Simulation summary

According to r²SCAN, C6 Co1 Er1 N6 (P6₃/mmc) has a bulk elastic modulus of 59 GPa.

At the r²SCAN+rVV10 level, C₆H₁₄I₄N₂O₂Zn (P1̄) shows a closest H–O contact distance of 0.97 angstrom, a closest N–H contact distance of 1.03 angstrom, a closest H–C contact distance of 1.08 angstrom, a C–C nearest-neighbor distance of 1.38 angstrom, a closest H–I contact distance of 2.56 angstrom and a closest Zn–I contact distance of 2.61 angstrom.

At the GGA-PBEsol level, WV3C4 (Amm2) shows a near-Fermi-level density of states (DOS, window half-width ≈ 0.2 eV) of 0.748 states/eV per atom, a Hill-averaged shear modulus G_H of 57.86 GPa, a VRH Young's modulus of 160.1 GPa, a Poisson's ratio (Voigt–Reuss–Hill average) of 0.383, a longitudinal wave speed c_L in a polycrystal of 6.643 km s⁻¹ and a polycrystalline transverse sound velocity of 2.888 km s⁻¹.

According to G0W0@r²SCAN, C₂₆H₂₆O₂N₁₀S₁₄ (P1̄) has a calculated direct–fundamental quasiparticle gap difference (G₀W₀, electron–hole interaction neglected) of 0.21 eV.

At the r²SCAN level, La2 Pt1 Si2 (C2/m) shows an E_form of -1.01 eV/atom.

According to r²SCAN+U shifted to the HSE06 gap, Rb2TlVOF5 (I4mm) has a direct-transition absorption onset at α = 1 × 10⁴ cm⁻¹ of 5.30 eV, a calculated absorption edge offset above E_g of 1.09 eV, a direct-transition absorption onset at α = 10 × 10⁴ cm⁻¹ of 6.69 eV, a coefficient of direct absorption for 589 nm light of 0.00 per μm and a theoretical maximum power conversion efficiency of a 0.5 μm thick solar cell from direct absorption of 0.0 %.

At the r²SCAN level, the (101) surface of YCu2Ge2 (I4/mmm) (ending in half a plane of Y over Cu) shows a work function of 3.25 eV.

At the r²SCAN level, Fe6In2N (Fm-3m) shows a max. atomic spin moment m_s of 2.680 μB.

According to r²SCAN, Cr4 Ir3 Rh1 (Pmma) has an electronic density of states N(E_F) with SO coupling of 0.81 per eV per atom and a spin-orbit-corrected cohesive energy E_coh of 5.00 eV/atom.

At the r²SCAN level, Ca1 Sr1 (P4/nmm) shows a ρλ product along the least favorable axis of 23.8 ×10⁻¹⁶ Ω m² and a current spin polarization of 7 %.

At the r²SCAN level, Cu1 Ga3 Sr4 (Pmm2) (remark: metallic, and in good metals electrons carry most of the heat) shows a Pugh's ratio B/G of 2.12, a longitudinal wave speed c_L of 3.43 km s⁻¹, a shear-wave speed c_s of 1.85 km s⁻¹, an average speed of sound of 2.06 km s⁻¹, a T_D of 197 K and a minimum phonon thermal conductivity of 0.41 W m⁻¹ K⁻¹.

According to r²SCAN+U, Ni(VO)₂(PO₄)₂·4H₂O (I4/m) has an effective mass of electrons of 7.00 m₀.

At the r²SCAN+U level, Na4 Ni7 O24 P6 (Cm) shows a mean atomic volume of 11.3 Å3/atom. In experiments on Na4 Ni7 O24 P6 (Cm), the volume is 11.13 Å³/atom (diffraction).

According to r²SCAN, Al1 Cd1 Np1 O6 (P3̄1c) has an occupation n_4d per Cd atom of 9.9, a mean energy of the filled cadmium 4d states measured from the valence band edge of -6.32 eV, an occupation n_3p per Al atom of 0.6, a mean energy of the filled aluminum 3p states measured from the valence band edge of -3.92 eV, an occupation n_6d per Np atom of 1.7 and a mean energy of the filled neptunium 6d states measured from the valence band edge of -3.86 eV.

According to r²SCAN, SrZrSeO6 (P312) has a hole effective mass m_h* harmonically averaged over directions of 4.762 m₀.

At the HSE06 with spin-orbit coupling level, As1 Bi3 Mg6 (P3̄m1) shows an E_g,dir − E_g (HSE06+SOC) of 0.02 eV and a SOC-induced band gap narrowing (HSE06) of 0.42 eV.

At the HSE06 + SOC level, p-type transport in NaCl-type KBr shows a S (600 K, doping 1e+18 cm⁻³) of 744 μV/K, a S (600 K, doping 1e+19 cm⁻³) of 546 μV/K, a S (600 K, doping 1e+20 cm⁻³) of 349 μV/K and a S (600 K, doping 1e+21 cm⁻³) of 168 μV/K.

According to r²SCAN, a (021) slab of F5 I1 Sr1 (Cm) has a surface energy γ of 0.44 J/m².

According to r²SCAN+rVV10 with HSE06 band edges, Pnma CaTiO₃(001) with a Fd3̄m Ge(110) overlayer has a valence band offset ΔE_v (positive if lower in the substrate) of 3.91 eV and a conduction band offset ΔE_c (positive if lower in the substrate) of 0.650 eV.

At the r²SCAN+DMFT at 600 K with no U on the anions level, O3 Ti1 Y1 (Cc) (double counting: following, bands: r2scan, kelvin: 600, wavelength: 633) shows a DMFT-calculated reflectivity R at λ = 633 nm of 22 %, an optical absorption coefficient α at λ = 633 nm (DMFT) of 18.1 per μm, a threshold energy hν for an absorption coefficient of 5 per μm (insulator, DMFT) of 1.3 eV and a fraction of incident solar energy absorbed by the 200 nm insulating layer in DMFT of 74 %.

At the MS2 level, F1 Li1 shows a polycrystalline shear modulus G of 55.2 GPa, a polycrystalline Young's modulus E of 134 GPa, a Poisson's ratio of a randomly oriented polycrystal of 0.213, a second-order elastic constant C11 of 134 GPa, a second-order elastic constant C12 of 49.6 GPa and a second-order elastic constant C13 of 49.6 GPa. Experiment gives it a shear modulus of 48.8 GPa, a Young's modulus of 91 GPa, a Poisson's ratio of 0.226 (rock salt, 297 K, adiabatic, Hill average from single-crystal constants, resonance), a C11 of 114 GPa (single crystal, 298 K, adiabatic) and a C12 of 42 GPa (cubic, single crystal, 298 K).

At the r²SCAN+rVV10 level, Ba2 Ga1 Li1 S4 (P2₁/m) shows a shear modulus of elasticity of 23.7 GPa, a modulus of elasticity in tension of 60.9 GPa, a negative ratio of transverse to axial strain of 0.29, a density ρ of 4.03 g/cc, a K of 46.9 GPa and a universal elastic anisotropy index of 1.2.

At the r²SCAN + SOC level, electrons in the conduction band of Ag1 Al1 S4 Zn2 (I4̄2m) shows a S (300 K, doping 1e+18 cm⁻³) of -301 μV/K, a S (300 K, doping 1e+19 cm⁻³) of -126 μV/K and a S (300 K, doping 1e+20 cm⁻³) of -34 μV/K.

At the r²SCAN+rVV10 level, Cs1 Hg1 Li1 S2 (Cmme) shows a lattice vibrational free energy at 50 K of 30 meV atom⁻¹, a lattice vibrational free energy at 100 K of 23 meV atom⁻¹, a lattice vibrational free energy at 200 K of -2 meV atom⁻¹, a lattice vibrational free energy at 298 K of -38 meV atom⁻¹, a lattice vibrational free energy at 600 K of -190 meV atom⁻¹ and a lattice vibrational free energy at 1000 K of -450 meV atom⁻¹.

At the r²SCAN+U level, Cu1 Na1 O2 (C2/m) shows a magnetic moment per atom of 0.00 Bohr magnetons per atom.

At the r²SCAN level, Co1 Nb4 Ni1 (I422) shows a main component V_zz of the EFG tensor at Nb of 4.54 ×10²¹ V/m², a Nb quadrupolar asymmetry parameter η_Q of 0.94, a size of the Nb NMR quadrupolar coupling C_Q of 35.1 MHz, a highest zero-field quadrupole resonance frequency of the Nb nuclei of 5.41 MHz, a main component V_zz of the EFG tensor at Co of 1.58 ×10²¹ V/m² and a Co quadrupolar asymmetry parameter η_Q of 0.00.

According to r²SCAN+rVV10, Br1 O1 Sm1 (P4/nmm) (remark: 4f levels left out) has a calculated band gap of 4.86 eV.

According to r²SCAN, Ag6V2O5(AsO4)2 (C2/c) has a closest V–O contact distance of 1.65 angstrom, a closest As–O contact distance of 1.69 angstrom and a closest Ag–O contact distance of 2.21 angstrom.

At the HSE level, a random solid solution of VNbO₅ (C2/c) shows a conduction band edge near k = (0.9, 0, −0.2) relative to the VBM of 3.23 eV, a band gap to the lowest conduction band at (1, 0, 0) on the Brillouin zone boundary of 3.25 eV, a band gap to the lowest conduction band at (0.5, 0.5, 0) on the Brillouin zone boundary of 3.44 eV, a conduction band edge near k = (0, 0.55, 0) relative to the VBM of 3.47 eV and a conduction band edge near k = (0.1, 0.45, 0.04) relative to the VBM of 3.49 eV.

At the r²SCAN level, a substitutional As impurity at the Se site in Ga1 Rb1 Se2 (C2/c) shows a room-temperature spectral width of the acceptor emission of 0.38 eV.

According to r²SCAN, In2 Pd5 Rh1 (Pbam) has a C_abs/V of a small sphere in water (400–700 nm) of 16 μm²/μm³ and a C_abs/V of a small sphere in water (700–1350 nm) of 4.5 μm²/μm³.

At the r²SCAN+rVV10 level, C₁₃H₁₁ClO₃ (P2₁) shows a mean atomic volume of 9.6 Å3/atom.